{"formula": "LaIrZn2", "sg": "Cmcm", "xc": "r2SCAN", "calculated E_g [eV]": 0.0}
{"formula": "CoMgO2", "sg": "Fd-3m", "xc": "r2SCAN+U", "calculated density [g cm⁻³]": 5.03, "energy relative to competing phases [meV per atom]": 8}
{"formula": "ClNZn2", "sg": "P3m1", "case": "+1% equibiaxial strain in (0001)", "xc": "PBE+D3(BJ)", "minimum optical phonon frequency ω_min at the Γ point (imaginary modes negative) [cm⁻¹]": 71.36}
{"formula": "GaMgSc", "sg": "P6_3/mmc", "xc": "r2SCAN", "magnetic moment [Bohr magnetons per atom]": 0.0}
{"formula": "RbVMoO6", "sg": "P1", "xc": "HSE06", "calculated E_g [eV]": 3.6}
{"formula": "Al5Pt3Zn", "sg": "I-4m2", "xc": "r2SCAN+rVV10", "photon-energy span of the hyperbolic band [eV]": 0.00, "chroma": 15, "L*": 93, "CIELAB a*": -4, "color coordinate b*": 14, "minimum principal-axis plasma energy ħω_p,min [eV]": 6.70}
{"formula": "Ag3AuI4", "sg": "P-42m", "xc": "r2SCAN+D4", "smallest energy separation to the next band among states near the valence band maximum [eV]": 0.00, "smallest principal effective mass of holes [m₀]": 0.69, "effective hole mass m_h* along the direction of largest mass [m₀]": 0.87, "vertical energy spacing from the valence band edge to the next band below [eV]": 0.00, "average in-plane electron effective mass [m₀]": 0.24}
{"formula": "half-Heusler GeIrTa", "xc": "r2SCAN", "calculated density [g cm⁻³]": 13.82, "energy relative to competing phases [meV per atom]": -194, "cohesion energy [eV atom⁻¹]": 6.99}
{"formula": "La2Si2Te", "sg": "R-3m", "xc": "r2SCAN", "calculated density [g cm⁻³]": 5.77, "energy relative to competing phases [meV per atom]": -55, "cohesion energy [eV atom⁻¹]": 5.11, "DOS(E_F) [per eV per atom]": 0.40}
{"formula": "NaBaPd", "sg": "Cmcm", "case": "no spin", "xc": "r2SCAN+rVV10", "calculated density [g cm⁻³]": 4.45, "cohesion energy [eV atom⁻¹]": 2.94, "DOS(E_F) [per eV per atom]": 0.362}
{"formula": "CHfNZr", "sg": "P4/mmm", "xc": "PBE", "average volume per atom [Å³/atom]": 12}
{"formula": "rock-salt potassium hydride", "xc": "PBEsol", "average volume per atom [Å³/atom]": 22, "experimental value": "volume = 23.15 Å³/atom (diffraction)"}
{"formula": "CuLa2NiO6", "sg": "R-3", "case": "double counting: fixed, kelvin: 600", "xc": "PBEsol+DMFT at 600 K with a fixed double counting, paramagnetic", "energy gap from paramagnetic DMFT [eV]": 0.0, "m*/m_band (DMFT)": 2.0, "DMFT electronic specific heat coefficient per formula unit [mJ/(mol K²)]": 14.7, "maximum persistent local moment μ_loc (one Cartesian component, paramagnetic DMFT) [μB]": 0.4, "largest equal-time local moment along one axis in DMFT [μB]": 1.22}
{"formula": "H2OSi", "sg": "P-4", "xc": "r2SCAN+D4", "enthalpy of formation [eV atom⁻¹]": -1.1}
{"formula": "L12 TiPd3", "sg": "Pm-3m", "xc": "PBEsol", "average volume per atom [Å³/atom]": 14, "experimental value": "volume = 13.94 Å³/atom (diffraction)"}
{"formula": "MgPd", "sg": "P4/mmm", "xc": "AM05", "remark": "doubtful: it relaxed to a cell whose proportions differ from the given one's by over 8%", "average DOS within approximately ±0.2 eV of the Fermi level [states/eV per atom]": 0.442, "mean carrier speed at the Fermi energy [10⁵ m/s]": 7.996}
{"formula": "ordered In0.5GaAl0.5O3", "sg": "Cm", "case": "+1% strain applied along the [001] axis", "xc": "PBE", "directional harmonic mean hole mass ⟨1/m_h*⟩⁻¹ [m₀]": 3.008, "E_strained − E_unstrained [meV per atom]": 0.697, "uniaxial stress (tension positive) [GPa]": 2.074}
{"formula": "TiOF2 (titanyl fluoride)", "sg": "P4/mmm", "xc": "vdW-DF3-opt2", "calculated density [g cm⁻³]": 3.00, "energy relative to competing phases [meV per atom]": 106, "experimental value": "TiOF2 (cubic, Pm-3m): density = 3.09 g/cm³ (X-ray diffraction)"}
{"formula": "cubic Laves phase Au2Na", "xc": "PBEsol", "intrinsic resistivity at 300 K [micro-ohm cm]": 9}
{"formula": "TiAl (titanium monoaluminide)", "sg": "P-6m2", "case": "(1+1) SL", "xc": "r2SCAN", "remark": "doubtful", "unscreened plasma energy averaged over polarisation directions [eV]": 4.795, "ω_p (basal plane) [eV]": 5.040, "Drude plasma energy ħω_p along the c axis [eV]": 4.264, "orientationally averaged ρλ figure of merit [10⁻¹⁶ Ω m²]": 10.49, "bulk resistivity × MFP, basal plane [10⁻¹⁶ Ω m²]": 10.37, "c-axis resistivity–mean free path product [10⁻¹⁶ Ω m²]": 10.74}
{"formula": "(111) CaF2-type nickel disilicide surface", "case": "t_film = 15.6 Å", "xc": "PBEsol", "average DOS within approximately ±0.2 eV of the Fermi level [states/eV per atom]": 0.317}
{"formula": "CdZnTe2", "sg": "R3m", "xc": "PET-OMAD-S (machine-learned potential)", "C44 [GPa]": 16.30, "Hill-averaged Poisson ratio": 0.308, "polycrystalline longitudinal sound velocity [km s⁻¹]": 3.391, "transverse acoustic velocity v_T in polycrystalline form [km s⁻¹]": 1.785, "elastic Debye temperature θ_D [K]": 189.1}
{"formula": "PtSe4Sn", "sg": "C2/m", "case": "2D form, thickness of 2 layers", "xc": "PBE+D3(BJ)", "cleavage energy E_cl [J/m2]": 0.4}
{"formula": "Ge, doped with 10^20.47 cm⁻³ Ga, grown at 900 °C", "xc": "r2SCAN", "remark": "in holes, at the solubility limit", "log10 doping limit (cm⁻³)": 20.94}